* cubic perovskite SrFeO3 (Pm-3m), +3% biaxial strain in the (110) plane: HSE theoretical band-gap energy 0.0 eV [lab value: SrFeO3 (Pm-3m): band gap = 0.0 eV (film, ellipsometry)]
* VRu2Ir intermetallic (P1): HSE theoretical band-gap energy 0.0 eV
* Mg2OTe (P4/nmm): HSE theoretical band-gap energy 2.6 eV
* karrooite (MgTi2O5) (Cmcm), on the r2SCAN structure: PBE0 theoretical band-gap energy 5.2 eV [lab value: band gap = 3.4 eV (pseudobrookite)]
* MgIn12Ga6 intermetallic (R-3): r²SCAN theoretical band-gap energy 0.0 eV
* C17H15N2O3P (P-1): HSE theoretical band-gap energy 4.3 eV
* platinum scandium fluoride PtScF6 (P-1): HSE theoretical band-gap energy 3.2 eV
* VNbP2 (Pmc21): HSE theoretical band-gap energy 0.0 eV
* gallium aluminum oxide GaAl3O6 (P-1): GW (G₀W₀@r2SCAN) theoretical band-gap energy 7.1 eV [lab value: GaAl3O6 (alloy, R-3c): band gap = 7.88 eV (film, XPS energy-loss onset)]
* NiRh4Zn intermetallic (C2/m): HSE theoretical band-gap energy 0.0 eV
* BaSrPH (P63mc): LDA+SOC theoretical band-gap energy 1.6 eV
* columbite CaNb2O6, geometry: r2SCAN: HSE06 with spin-orbit coupling theoretical band-gap energy 5.3 eV
* Ca2Pd(PO4)2 (C2/m): HSE theoretical band-gap energy 3.7 eV
* Mn2FeV3(PO4)6 (P1): HSE theoretical band-gap energy 1.8 eV
* Ba2RuHgN (P4/mmm): HISS theoretical band-gap energy 0.0 eV
* Mo3Pd2N (P4132), (001) surface, 8.5 Å film: HSE theoretical band-gap energy 0.0 eV
* hafnium titanium silicide Hf3TiSi4 (Pm): HSE theoretical band-gap energy 0.0 eV
* Bi2SbO6 (C2/c): HSE theoretical band-gap energy 2.8 eV
* OsSi4P4 (P1), +3% [010] uniaxial strain: HISS theoretical band-gap energy 2.5 eV
* ZnBeSi2N4 (Pc): HSE06+D3 theoretical band-gap energy 6.2 eV
* Zn3SSeTe (Cm): DFT-LDA theoretical band-gap energy 0.9 eV
* iron zinc arsenide Fe3Zn3As4 (P-6m2): r2SCAN+rVV10 theoretical band-gap energy 0.0 eV
* Zr4AsSe5 (C2/m), (001) plane strained biaxially by +1.2%: HSE theoretical band-gap energy 0.0 eV
* LaCr3Ti4O12 (Im-3): HSE theoretical band-gap energy 0.0 eV
* Co2Cu2Al3 intermetallic (I4mm): optB88-vdW theoretical band-gap energy 0.0 eV
* GaAl3As2PSb (Pm), +1% biaxial strain in the (001) plane: HSE theoretical band-gap energy 0.9 eV
* Hf2AuN (Cmcm): r²SCAN theoretical band-gap energy 0.0 eV
* barium manganese antimonide BaMn2Sb2 (I4/mmm): HSE theoretical band-gap energy 0.8 eV [lab value: band gap = 0.41 eV (tetragonal ThCr2Si2-type, four-probe electrical resistivity)]
* lanthanum palladium silicide La2Pd21Si6 (Fm-3m): r²SCAN theoretical band-gap energy 0.0 eV
* lutetium oxide Lu2O3 (Cmcm), (010) plane strained biaxially by -1%: HSE theoretical band-gap energy 4.0 eV [lab value: unstrained Lu2O3 (Ia-3): band gap = 5.79 eV (optical spectra)]
* LaYSn2Sb2O12 (P31m), (0001) plane strained biaxially by +0.75%: r2SCAN0 theoretical band-gap energy 4.5 eV
* K2ZrI2Br4 (C2/m): HSE theoretical band-gap energy 3.3 eV